First-principles data

Calculations on CsPH in P1 with r²SCAN+rVV10 yield an energy above hull (E$_{hull}$) of 20 meV/atom, a cohesive energy of 2.66 eV/atom and a density of 2.92 g cm⁻³.

With r²SCAN, we obtain for LiTlO2 in I41/amd a density of 8.46 g cm⁻³, a decomposition energy (negative if stable) of 41 meV/atom and a cohesive energy of 3.57 eV/atom.

With r²SCAN, we obtain for MgIrNbO$_{6}$ in P4$_{2}$nm, tetragonal a bulk-to-shear modulus ratio of 2.14, a longitudinal acoustic velocity of 6.83 km s⁻¹, a shear wave velocity of 3.67 km s⁻¹, an average sound velocity of 4.09 km s⁻¹, a T$_{Debye}$ of 546 K and a lower limit of lattice thermal conductivity of 1.6 W/(m K).

Calculations on Zr$_{3}$GeN$_{2}$ in P6$_{3}$/mmc, hexagonal with r²SCAN yield a resistivity × MFP, worst axis of 19.7 ×10⁻¹⁶ Ω m².

Calculations on BaYAgO$_{3}$ in P2$_{1}$/m, monoclinic (600 K) with r²SCAN yield a lattice thermal conductivity of 1.6 W/(m K), a k$_{L}$ (no isotope scattering) of 1.6 W/(m K), a lattice thermal conductivity including grain-boundary scattering (100 nm grains) of 1.4 W/(m K), a lattice thermal diffusivity α$_{L}$ of 0.75 mm²/s, an isochoric volumetric heat capacity of 2.15 MJ/(m³ K) and a heat-capacity-weighted anharmonic phonon linewidth as a percentage of frequency of 6.4.

With r²SCAN, we obtain for SrCa2F6 in P-31m (+0.8% biaxial strain in the (0001) plane) a frequency of the lowest Γ-point optical mode (negative values denote imaginary frequencies) of 58.21 cm⁻¹.

With r²SCAN + SOC, we obtain for CrPt$_{2}$Zn in I4/mmm, tetragonal a local orbital moment on Zn for spin quantisation along the c axis of -0.003 μ_B and an orbital magnetic moment of zinc with spins along the a axis of -0.003 μ_B.

Calculations on a statistically disordered mixed crystal of Mo$_{0.95}$Hf$_{0.05}$Se$_{2}$ in R3m, rhombohedral with r²SCAN+rVV10 yield a ΔE$_{mix}$ of 15.3 meV/atom, a solid-solution interaction parameter W of 0.969 eV per shared site, a density of 6.90 g cm⁻³ and a relative volume of mixing ΔV$_{mix}$/V$_{Vegard}$ of -0.7 %.

Calculations on ordered In$_{0.25}$Ga$_{0.625}$Al$_{0.125}$P in P3m1, trigonal with PET-MAD-S 1.6 (machine-learned potential) yield a volume per atom of 21.6 Å3/atom.

Calculations on CrIrTe in Cmcm with SCAN+rVV10 yield a ΔH$_{f}$ of -0.23 eV/atom.

Calculations on As-site S in ordered Cs$_{1.5}$Li$_{1.5}$As in R$\bar{3}$m, rhombohedral (1-in-8 replacement) with PBEsol (remark: doubtful) yield a mean distance between the dopant and its 3 nearest neighbours of 2.323 Å.

Calculations on C$_{3}$H$_{9}$ClSn in P2$_{1}$/m, monoclinic (under 1 GPa pressure) with LDA yield an electron effective mass m* of 1.22 m0.

With r²SCAN with HSE06 band edges, we obtain for Cu vacancy in Cu2TiSe3 in C2/m (site 4i at 0.29 0 0.56, in the growth that favours it most) a defect formation energy at the valence band maximum (q = 0) of 0.39 eV and a defect formation energy at the valence band maximum (q = -1) of 0.41 eV.

With r²SCAN, we obtain for Pa$_{2}$GeAs$_{3}$ in P$\bar{4}$m2, tetragonal an optical dielectric constant (real part, 633 nm) of 9.9 and an imaginary relative permittivity (2nk) at 633 nm of 26.

With PBEsol, we obtain for a (0001)-oriented film of TaCo$_{2}$Ni (about 12 Å thick, orientation given in the ordered crystal's axes, with ruthenium in place of the outermost cobalt) an average nearest-neighbor distance ⟨d$_{NN}$⟩ of 2.502 Å, a thickness excluding van der Waals radii of 10.54 Å and a d$_{NN}$ between a substituted site and the rest of the film of 2.557 Å.

In the lab, unstrained TaS2 (Fmm2) shows a volume of 35.06 Å³/atom (diffraction). Calculations on 4Hb-tantalum disulfide (+1.5% axial strain in the [1$\bar{1}$00] direction) with r²SCAN+D3(BJ) yield a volume per atom of 19.4 Å3/atom.

Calculations on Ba$_{2}$CdB$_{2}$O$_{6}$ in C2/m, monoclinic with SCAN+rVV10 yield a volume per atom of 13.4 Å3/atom.

Calculations on Ti$_{3}$NbO$_{8}$ in P2/m, monoclinic with r²SCAN yield a shear modulus of elasticity of 107 GPa and a Young's modulus of elasticity of 276 GPa.

With r²SCAN, we obtain for AgSF in P$\bar{1}$, triclinic a stiffness matrix element C$_{11}$ of 101 GPa, a stiffness matrix element C$_{12}$ of 62.5 GPa, a stiffness matrix element C$_{13}$ of 57.2 GPa, a stiffness matrix element C$_{22}$ of 52.8 GPa, a stiffness matrix element C$_{23}$ of 53.9 GPa and a stiffness matrix element C$_{33}$ of 84.3 GPa.

With r²SCAN+rVV10 with dielectric-dependent hybrid r²SCAN band edges, we obtain for P-4m2 AlInAs2(100) [zincblende (110)] on F-43m ZnTe(110) (remark: not checked against measurements) a ΔE$_{v}$ (AlInAs$_{2}$ relative to ZnTe) of -0.03 eV and a ΔE$_{c}$ (AlInAs$_{2}$ relative to ZnTe) of -0.74 eV.

With r²SCAN, we obtain for VMnCoGa(331) surface in F$\bar{4}$3m, cubic a surface energy per unit area of 1.99 J m⁻².

Calculations on hole carriers in LiGaRh$_{4}$O$_{8}$ in F$\bar{4}$3m, cubic with r²SCAN + SOC (remark: The undoped crystal's own electrons and holes change the coefficient by 10 μV/K or more up to 10¹⁹ per cm³ at 900 K, and the second set's often at heavier doping and lower temperature too. Those values, of which some even have their sign reversed, hang on the gap, and on giving electrons and holes the same relaxation time. r2SCAN usually makes a gap too narrow. HSE06 gives these bands a gap of 2.67 eV; The holes are so heavy that they may hop rather than move in bands, which the calculation assumes) yield a thermopower S with 1e+18 carriers/cm³ at 900 K of -471 μV/K, a thermopower S with 1e+19 carriers/cm³ at 900 K of 609 μV/K, a thermopower S with 1e+20 carriers/cm³ at 900 K of 503 μV/K and a thermopower S with 1e+21 carriers/cm³ at 900 K of 306 μV/K.

With r²SCAN with HSE06 band edges, we obtain for a PtIn$_{2}$ contact to Si(111) (remark: this method failed its lab check) an electron injection barrier of 0.82 eV and a hole injection barrier of 0.30 eV.

With r²SCAN, we obtain for La$_{2}$Ni$_{3}$AuAs$_{4}$ in P$\bar{4}$m2, tetragonal an interband ε$_{2}$ averaged over 800–2500 nm of 29.

With PBEsol, we obtain for TiCu2Si in P4/mmm a volume per atom of 12.8 Å3/atom.

With r²SCAN, we obtain for BaPuTiO6 in P-31c a ΔH$_{f}$ of -3.05 eV/atom.

Experimentally, Co2B (I4/mcm) has an ordered moment of 0.764 μB (for Co, saturation magnetization) and a saturation moment per atom of 0.5222 μB (single crystal, easy-axis spontaneous magnetization from Arrott-Belov plots). Calculations on Co$_{2}$B (dicobalt boride) in P6$_{2}$22, hexagonal with r²SCAN yield a site magnetic moment (max.) of 1.47 μ_B, a spontaneous magnetization of 1.23 T, an unsigned degree of spin polarisation at E$_{F}$ of 72 % and an energy of the lowest non-ferromagnetic order relative to the ferromagnetic state of 65 meV per magnetic atom.

Calculations on hole carriers in SrTeO$_{3}$·H$_{2}$O in P2$_{1}$/c, monoclinic with r²SCAN + SOC (remark: The holes are so heavy that they may hop rather than move in bands, which the calculation assumes) yield a thermopower S with 1e+18 carriers/cm³ at 600 K of 763 μV/K, a thermopower S with 1e+19 carriers/cm³ at 600 K of 565 μV/K, a thermopower S with 1e+20 carriers/cm³ at 600 K of 366 μV/K and a thermopower S with 1e+21 carriers/cm³ at 600 K of 169 μV/K.

Calculations on N4S5 in P21 with r²SCAN+D3(BJ) yield a ΔH$_{f}$ of 0.62 eV/atom.

With r²SCAN+rVV10, we obtain for ULi2Cs2Te4 in C2/m, #12 an energy offset ΔE to the next same-spin valence band of 0.46 eV.

Calculations on the TaB$_{2}$(10$\bar{1}$1) [P6/mmm]/AlInAs$_{2}$(100) [P$\bar{4}$m2] [zincblende (110)] interface with r²SCAN+rVV10 yield a closest atomic contact across the interface of 2.21 Å and an interfacial dipole of -0.241 eV.

Calculations on BiAlCrO$_{6}$ in P4$_{2}$nm, tetragonal with r²SCAN yield a highest lattice vibrational frequency of 760 cm⁻¹, a phonon band centre of 397 cm⁻¹, a Debye temperature θ$_{D}$ from the average phonon frequency of 762 K, a largest phonon DOS gap of 15 cm⁻¹, a zero-point vibrational energy of 73.9 meV/atom and a specific heat c$_{v}$ at 298 K of 0.426 kJ/(kg K).